Computed values

B1 thallium chloride, ε_biax = -2% in the (110) plane by hybrid DFT (HSE06) -> calculated minimum vertical band gap 3.219 eV, strain energy 2.631 meV per atom, direction-averaged in-plane stress σ_ip (positive for tension) -0.572 GPa [lab value: unstrained TlCl (CsCl structure, Pm-3m): smallest direct gap 3.41 eV (4.2 K, X6+ to X6-)]
La4S2TeSeH4 in C2/m, ε_biax = +2.4% in the (001) plane by TPSSh -> calculated minimum vertical band gap 2.704 eV
ScSbO4 in Cmmm by hybrid DFT (HSE06) -> calculated minimum vertical band gap 3.383 eV
ordered GaP0.5As0.5 in P3m1, shear strain of +1.12% between the [11-20] and [1-100] directions by DFT (r2SCAN) -> calculated minimum vertical band gap 1.163 eV [lab value: GaP0.5As0.5 (alloy, F-43m): smallest direct gap 2.04 eV (polycrystal, 1e+17 carriers per cm³, 300 K, electroreflectance)]
zinc metatitanate in P-1, ε_biax = +1% in the (001) plane by DFT (r2SCAN) -> calculated minimum vertical band gap 3.698 eV [lab value: unstrained ZnTiO3 (R-3): band gap 3.06 eV]
tetragonal zircon BiVO4 in I41/amd, -1.6% biaxial strain in the (100) plane by hybrid DFT (HSE06) -> calculated minimum vertical band gap 3.776 eV, strain energy 7.515 meV per atom, direction-averaged in-plane stress σ_ip (positive for tension) -5.146 GPa
Si2CN4 in Aea2 by EV93 -> calculated minimum vertical band gap 4.776 eV
Mo2S2SeTe, freestanding sheet, +2.4% equibiaxial in-plane strain by GW (G0W0@r2SCAN) -> calculated minimum vertical band gap 2.007 eV
In3GaAl2N6 in C2, (100) surface, 9.9 Å film by HSEsol -> calculated minimum vertical band gap 2.058 eV
palladium diphosphide in C2/c, -2.4% strain applied along the [001] axis by GW (G0W0@r2SCAN) -> calculated minimum vertical band gap 1.089 eV
ordered inverse spinel zinc orthotitanate, (001) biaxial strain, ε_∥ = +1.5%, ε_⊥ = 0 by DFT (r2SCAN) -> calculated minimum vertical band gap 2.816 eV [lab value: unstrained Zn2TiO4 (cubic inverse spinel, Fd-3m): optical gap 3.44 eV (direct Tauc plot, phase assigned within multiphase powder, diffuse reflectance Tauc plot)]
Sn3S5Se in P31m, sheet, 2 layers by HISS -> calculated minimum vertical band gap 2.679 eV, harmonic mean of the directional hole effective masses 0.445 m0
Ta2WO8 in Cm by MS-PBEl -> calculated minimum vertical band gap 2.338 eV
carbon dioxide in Pbcn, under 8 GPa by DD-r2SCANH -> calculated minimum vertical band gap 11.57 eV
Al3BP4 in P-4m2, in the unit cell of Ga3BP4 by hybrid DFT (HSE06) -> calculated minimum vertical band gap 1.688 eV
sulfur in P-1, under 1 GPa by TM -> calculated minimum vertical band gap 2.166 eV
CsGeTaS5 in P-1, under 3 GPa by DFT (r2SCAN) -> calculated minimum vertical band gap 1.004 eV
AgNCO in Cmcm, ε_biax = -1% in the (100) plane by HSE06+D3 (remark: doubtful: it relaxed to a cell whose proportions differ from the given one's by over 8%) -> calculated minimum vertical band gap 3.818 eV, strain energy 0.199 meV per atom, direction-averaged in-plane stress σ_ip (positive for tension) -0.281 GPa
AgZnGaS3 in Cm, +1% biaxial strain in the (001) plane by hybrid DFT (HSE06) -> calculated minimum vertical band gap 1.928 eV
perovskite potassium tantalate, relaxed from Pm-3m by hybrid DFT (HSE06) -> calculated minimum vertical band gap 4.188 eV [lab value: smallest direct gap 4.35 eV (single crystal, spectroscopic ellipsometry)]
C2F6Hg2O6S2 in P-1, under 1.5 GPa by r2SCAN+D4 -> calculated minimum vertical band gap 3.998 eV
ordered GeSe0.5Te0.5 in P2_1/m by r2SCAN+rVV10 (remark: doubtful: the k-points may have missed a band edge, or a crossing of bands) -> calculated minimum vertical band gap 0.369 eV
CsAuZnSe2 in Cmme by vdW-DF3-opt1 -> calculated minimum vertical band gap 1.754 eV
PtSiS in Pca2_1 by hybrid DFT (HSE06) -> calculated minimum vertical band gap 2.430 eV, harmonic mean of the directional hole effective masses 0.370 m0
Zn3SSeTe in Imm2 by DFT (r2SCAN) -> calculated minimum vertical band gap 1.609 eV
CH3Br in P2_1/c by HSE06+D3(BJ) -> calculated minimum vertical band gap 5.726 eV
Zn3CdGa2N2O4 in P1 by DD-r2SCANH -> calculated minimum vertical band gap 2.410 eV
Li2Ga2SiS6 in Cc by DFT-PBEsol -> calculated minimum vertical band gap 2.414 eV
GaAl5Sb6 in Pmm2 by GLLB-SC -> calculated minimum vertical band gap 1.784 eV
GaAl2NP2 in P3m1, ε_biax = +0.5% in the (0001) plane by mBJ -> calculated minimum vertical band gap 0.965 eV
hexagonal Ga2S3 in P61, +1% biaxial strain in the (11-20) plane by MS-B86bl -> calculated minimum vertical band gap 2.267 eV [lab value: unstrained Ga2S3 (α, monoclinic, Cc): optical gap 3.44 eV]
strontium nickelate (10-10) in P6_3mc, 13.9 Å slab by SOGGA -> calculated minimum vertical band gap 1.375 eV